[hybrid DFT (HSE06)] In4Se3S, S-site P (site 2 of 2) in a sheet, 1 in 4: theoretical largest spacing between adjacent energy levels near the Fermi level = 1.108 eV, theoretical energy of the lowest unoccupied state relative to the highest occupied state = 0.907 eV, net μ_spin per cell = 1 Bohr magnetons, max. atomic spin moment ms = 0.400 Bohr magnetons
[DFT (r2SCAN)] rhombohedral La3Rh7Au2 [R-3m]: La 5d projected DOS at the Fermi level (states/eV per La atom) = 0.25, La 4f projected DOS at the Fermi level (states/eV per La atom) = 0.044, Rh 4d projected DOS at the Fermi level (states/eV per Rh atom) = 0.79, Au 5d projected DOS at the Fermi level (states/eV per Au atom) = 0.15
[DFT (r2SCAN)] K2NaCa2TiSi7O19(OH) [P-1]: V/N = 13.0 Å3/atom; vs lab value: volume = 12.91 Å³/atom (diffraction)
[PBEsol+DMFT] tetragonal CdFe2O4 [I41/amd]: maximum dynamically screened moment of a d shell in the paramagnetic state = 4.733 Bohr magnetons, largest instantaneous d-shell magnetic moment = 4.758 Bohr magnetons